Simulation summary

Calculations on KGe3As3 (Pnma) with r2SCAN+rVV10 yield a vibrational Helmholtz energy A_vib at 50 K of 29 meV/atom, a vibrational Helmholtz energy A_vib at 100 K of 24 meV/atom, a vibrational Helmholtz energy A_vib at 200 K of 3 meV/atom, a vibrational Helmholtz energy A_vib at 298 K of -30 meV/atom, a vibrational Helmholtz energy A_vib at 600 K of -171 meV/atom and a vibrational Helmholtz energy A_vib at 1000 K of -419 meV/atom.
Calculations on La2CuZn (Pmm2) with r²SCAN yield a volume per atom of 25 Å³ per atom.
Calculations on As replacing Se in orthorhombic antimony selenide (Pnma) (Wyck. 4c, x/a = 0.37, y/b = 0.25, z/c = 0.55) with r2SCAN+rVV10 with HSE06 band edges yield an ε(1-/1+) − Ev of 0.57 eV and an Ec − ε(1-/1+) of 0.83 eV.
With HSE06, we obtain for V3MoCo3Al (P-6m2) a theoretical Eg of 0.0 eV.
Calculations on negative charge carriers (e⁻) in LiIrSn4 (I4/mcm) with r2SCAN+SOC (remark: The undoped crystal's own electrons and holes change the coefficient by 10 μV/K or more up to 10²¹ per cm³ at 300 K, up to 10²¹ at 600 K and up to 10²¹ at 900 K, and the second set's often at heavier doping and lower temperature too. Those values hang on the overlap, and on giving electrons and holes the same relaxation time. HSE06 gives these bands no gap) yield a largest ratio of power factor to scattering time at 300 K of 15 ×10¹⁰ W/(m K² s), a largest ratio of power factor to scattering time at 600 K of 23 ×10¹⁰ W/(m K² s) and a largest ratio of power factor to scattering time at 900 K of 21 ×10¹⁰ W/(m K² s).
With r²SCAN, we obtain for LaZn3Ga4 (P4/mmm) a plasma frequency ωp of 4.81 eV, a root-mean-square Fermi velocity of 9.53 ×10⁵ m/s, a figure of merit ρ0λ of 22.4 ×10⁻¹⁶ Ω m², a lowest plasma frequency ωp of 3.34 eV, a maximum Drude plasma frequency of 5.40 eV and a best-axis ρλ of 18.7 ×10⁻¹⁶ Ω m².
With r²SCAN, we obtain for Ca2Au5Si (I4mm) an abs. cross section per particle volume (small sphere in water, 400–700 nm) of 26 μm²/μm³ and an abs. cross section per particle volume (small sphere in water, 700–1350 nm) of 4.3 μm²/μm³.
With r²SCAN, we obtain for ordered Sc0.5In0.5N (R3m) (ε_biax = -0.5% in the (0001) plane) a lowest optical phonon frequency at Γ (imaginary shown as negative) of 106.8 cm^-1, a mean phonon thermal conductivity κph at a temperature of 300 K of 67.05 W/mK, a κL perpendicular to c at 300 K of 79.61 W/mK, a lattice thermal conductivity parallel to c (300 K) of 41.94 W/mK and an average lattice thermal conductivity of the isotopically pure crystal at 300 K of 67.41 W/mK.
Calculations on gadolinium hexaboride (GdB6) (Pm-3m) with revPBE+D3 (remark: in its own antiferromagnetic order) yield a net spin moment of 0.0 μB per atom.
With PET-OMat-S (machine-learned potential), we obtain for Zr2VCN2 (Cm) a lowest optical phonon frequency at Γ (imaginary shown as negative) of 167.4 cm^-1.
With PET-OMAD-S (machine-learned potential), we obtain for KSrRhH6 (F-43m) (ε_biax = +1% in the (110) plane) a ΔE vs. the undeformed cell of 0.529 meV/atom and an average in-plane stress (σxx + σyy)/2 (tensile > 0) of 0.643 GPa.
Calculations on CaYAuSi3 (Fmmm) with r²SCAN yield a 450 nm reflectance of 45 %, a 550 nm reflectance of 48 %, a 633 nm reflectance of 45 % and a 650 nm reflectance of 44 %.
Calculations on Fe3Pt2Ni (C2/m) (P = 9 GPa) with HSE06 yield a net spin moment of 1.8 μB per atom.
With r²SCAN, we obtain for MoCu2 (I4/mmm) a DOS within ~0.2 eV of EF of 0.592 states/eV per atom and an avg. Fermi velocity vF of 5.528 10⁵ m/s.
With HSE06+D3, we obtain for beryllium hydride (BeH2) (Cmce) a highest zone-centre vibrational wavenumber from HSE06, excluding the LO shift of 1466 cm^-1, a relative contribution of the most intense peak to the total infrared intensity at the HSE06 level of 48 %, a HSE06 integrated intensity of the strongest infrared band of 2845 km/mol per formula unit, a HSE06 total integrated infrared absorption intensity per unit volume of 334.30 km/mol per Å³ and a position of the strongest IR peak (HSE06) of 781 cm^-1.
Calculations on γ-CuI (F-43m) with AM05 yield a transverse optical phonon frequency at the Γ point of 137 cm^-1. As measured, it has a zone-centre TO phonon of 16.5 meV.
Calculations on the (10-1) facet of Ca2AlMoO6 (P21/c) (2 O termination above O, from the bulk band edges) with HSE06 yield a surface ionization energy of 5.1 eV.
Calculations on KYHf3CN4 (R3m) with HSE06 yield a theoretical Eg of 0.8 eV.
Calculations on amorphous 83.5Ga2O3·16.5GeO2 with r²SCAN (remark: a learned potential made the glass) yield a dielectric constant κ (static) of 11.393.
With r2SCAN shifted to the HSE06 gap, we obtain for AgGa5S8 (P-42m) a theoretical E_onset − Eg of 0.34 eV, a threshold energy for direct absorption of 10 per micrometer of 4.06 eV, a direct absorption coefficient at 589 nm of 0.00 per μm and a photovoltaic efficiency limit of a 0.5 μm film from direct optical transitions of 7.7 %.
Calculations on Sr2MgOsO6 (I4/m) with r²SCAN yield a CIE 1976 lightness of 50, a colour parameter a* of 0.00, a CIELAB b* of -13 and a C* of 13.
With r2SCAN+rVV10, we obtain for Rb2TlUTe4 (P2/m) an unsigned on-site spin magnetic moment (U, w/ SOC) of 1.84 Bohr magnetons.
With r²SCAN, we obtain for ordered Ta0.5Nb0.5MoCN (Pmm2) a net spin moment of 0.0 μB per atom.
Calculations on KBS2O8 (P4/ncc) with r²SCAN yield an rms displacement of O along c at 298 K of 0.116 Å and an rms thermal displacement of O atoms normal to the c axis at 298 K of 0.119 Å.
With revPBE, we obtain for cubic boron phosphide an isotropic shear modulus of 159 GPa, an effective isotropic Young modulus Y of 357 GPa, a Poisson's ratio (polycrystalline average) of 0.121, a C11 of 332 GPa, a C12 of 69.3 GPa and a C13 of 69.3 GPa. When BP (F-43m) is measured, the shear modulus is 136 GPa, the Young's modulus is 324 GPa, the Poisson's ratio is 0.15 (polycrystal, derived from nanoindentation modulus and X-ray bulk modulus), the C11 is 315 GPa (zincblende) and the C12 is 100 GPa (zincblende, 298 K, Brillouin scattering).
With r2SCAN+rVV10, we obtain for nickel phosphorus triselenide (NiPSe3) (C2/m) (T = 600 K) an a-axis lattice thermal conductivity of 5.4 W/mK, a b-direction phonon thermal conductivity kph of 5.0 W/mK and a lattice thermal conductivity along the c axis of 1.2 W/mK.
With r²SCAN, we obtain for K2NiF4-type barium orthostannate an electric field gradient (EFG) Vzz at barium nuclei of -5.06 ×10²¹ V/m², a η of the EFG at Ba of 0.00, a magnitude of the Ba quadrupole coupling constant of 28.9 MHz, a highest ν_NQR(Ba) of 14.4 MHz, an electric field gradient (EFG) Vzz at tin nuclei of -9.76 ×10²¹ V/m² and a η of the EFG at Sn of 0.00.
Calculations on YInO3/LaSc0.25Ga0.75O3 on a (001) YInO3 substrate with a dielectric-dependent hybrid+SOC yield a valence band lineup (YInO3 measured from LaSc0.25Ga0.75O3) of 0.136 eV, a theoretical Eg(YInO3) of 4.797 eV and a theoretical Eg(LaGa0.75Sc0.25O3) of 6.259 eV.
With r²SCAN, we obtain for a neutral Zr monovacancy in A15 Zr3Sn (Zr-rich growth conditions) a formation energy before relaxation of 1.92 eV and a ΔM_net of -2.2 Bohr magnetons.
Calculations on LaS(100) on MgO(100), coincidence cell 2 with r2SCAN+rVV10 (remark: this method failed a lab check: work of separation) yield an interfacial work of separation of 0.574 J/m^2.
Calculations on LaMgAuGa (F-43m) with r²SCAN yield a theoretical Eg of 0.0 eV.
Calculations on Cs6Au5Br (C2/m) with r²SCAN yield a formation enthalpy of -0.6 eV atom⁻¹.